Computed values

Crystal	Space group	System	Theory	Result	lab value
La3GaO	Pm-3m	-	r2SCAN	mass density 6.65 g cm⁻³; ΔE vs. competing phases 7 meV atom⁻¹; cohesive energy Ec 5.01 eV atom⁻¹; DOS at EF 0.53 per eV per atom	-
VCrS4	P-6m2, #187	-	PBE+D3(BJ)	electronic density of states near the Fermi level (within about 0.2 eV) 0.359 states/eV per atom; spin polarisation near the Fermi level -21.62 %; maximum local spin moment 0.558 μB	-
Pd2NiRb3F9	P-3m1, #164	-	PBE+U	E_f -2.3 eV atom⁻¹	-
rocksalt scandium(III) nitride	-	biaxially strained by +1.5% in the (001) plane	WC	average volume per atom 11 Å^3/atom	unstrained ScN (Fm-3m): volume = 10.94 Å³/atom (diffraction)
Rb4CsCl5	Pmmn, #59	-	r2SCAN+rVV10	mass density 2.91 g cm⁻³; ΔE vs. competing phases 50 meV atom⁻¹; cohesive energy Ec 3.31 eV atom⁻¹	-
PbLiBrF2	P4mm, #99	-	r2SCAN+rVV10	E_f -2.3 eV atom⁻¹	-
Sn2RaP2	Pnma, #62	-	r2SCAN	E_f -0.5 eV atom⁻¹	-
Cu4Y3Si4	Immm, #71	-	r2SCAN	rigidity modulus 82 GPa; elastic modulus 198 GPa	-